* Bi1 La1 Mn2 O6 (R32): r2SCAN cell volume per atom 12 Å3/atom
* As1 Br5 F3 Sb1 (P1): r2SCAN+rVV10 cell volume per atom 28 Å3/atom
* half-Heusler HfIrSb: r2SCAN cell volume per atom 21 Å3/atom
* rock salt titanium nitride, at 4.5 gigapascals: PET-MAD-S 1.6 (machine-learned potential) cell volume per atom 9 Å3/atom [experiment: TiN (Fm-3m) at ambient pressure: volume 9.49 Å³/atom (diffraction)]
* α-germanium telluride (R3m), at 3 gigapascals: r2SCAN cell volume per atom 26 Å3/atom [experiment: GeTe (Fm-3m) at ambient pressure: volume 27.27 Å³/atom (diffraction)]
* Al2 Pt5 Y1 (I4/mmm): r2SCAN cell volume per atom 16 Å3/atom
* K16Si7O12 (P-43n): r2SCAN cell volume per atom 20 Å3/atom
* Mo3 S8 Tl1 V1 (R-3m): r2SCAN+rVV10 cell volume per atom 22 Å3/atom
* spinel MnIn2O4: r2SCAN+U cell volume per atom 13 Å3/atom
* B2 Ni1 Sc1 (Pnma): PBE cell volume per atom 10 Å3/atom
* YCu3Ga2 (Cmmm): r2SCAN cell volume per atom 15 Å3/atom
* Be2 S1 Se1 (P-4m2): PBE cell volume per atom 16 Å3/atom
* B1 S3 Tl3 (P21/m): r2SCAN+rVV10 cell volume per atom 25 Å3/atom [experiment: volume 24.98 Å³/atom (diffraction)]
* B2 ScAg, at 5 gigapascals: PBEsol cell volume per atom 18 Å3/atom [experiment: ScAg (Pm-3m) at ambient pressure: volume 19.86 Å³/atom (diffraction)]
* body-centered cubic rubidium, at 4.5 gigapascals: AM05 cell volume per atom 51 Å3/atom [experiment: Rb (Im-3m) at ambient pressure: volume 88.14 Å³/atom (77 K, diffraction)]
* Ge1 Mg1 O6 Te1 (P312): PBEsol cell volume per atom 11 Å3/atom
* calcite-type gallium borate (R-3c): vdW-DF-cx cell volume per atom 9 Å3/atom [experiment: volume 8.53 Å³/atom (100 K, diffraction)]
* Co1 Cr1 Dy2 O6 (P21/c): BEEF-vdW cell volume per atom 11 Å3/atom
* galena (lead(II) sulfide) (Fm-3m), -1.5% equibiaxial strain in (001): r2SCAN cell volume per atom 26 Å3/atom [experiment: unstrained PbS (Fm-3m): volume 25.91 Å³/atom (150 K, diffraction)]
* Nb1 Ru2 (I4/mmm): PBEsol cell volume per atom 15 Å3/atom
* B2 Fe1 Rh2 Y1 (P6/mmm): r2SCAN cell volume per atom 13 Å3/atom
* Ca1 P2 Ru2 (I4/mmm): PBEsol cell volume per atom 16 Å3/atom
* Ag2 Ba1 Mg2 (I4/mmm): r2SCAN cell volume per atom 27 Å3/atom
* D022 titanium trialuminide, -0.8% uniaxial deformation along [001]: EAM (force field) (remark: doubtful: it relaxed to a cell whose proportions differ from the given one's by over 8%) cell volume per atom 17 Å3/atom
* Bi1 La1 Ni1 (F-43m): r2SCAN cell volume per atom 25 Å3/atom
* B2 In1 N2 P1 (P3m1): LAK cell volume per atom 11 Å3/atom
* Hf1 O6 Ra1 Sn1 Sr1 (Pmmm): HSE06 cell volume per atom 14 Å3/atom
* Mg2 P2 Sr2 Te1 (R-3m): r2SCAN+rVV10 cell volume per atom 27 Å3/atom
* fluorite-type purple plague: AM05 cell volume per atom 18 Å3/atom [experiment: volume 18.00 Å³/atom (diffraction)]
* strontium pyroniobate (Cmc21): r2SCAN cell volume per atom 14 Å3/atom [experiment: volume 13.58 Å³/atom (diffraction)]
* PtSc6Cl10 (P-1): r2SCAN+rVV10 cell volume per atom 23 Å3/atom
* Ag1 Mo1 (Cmme): EAM (force field) cell volume per atom 17 Å3/atom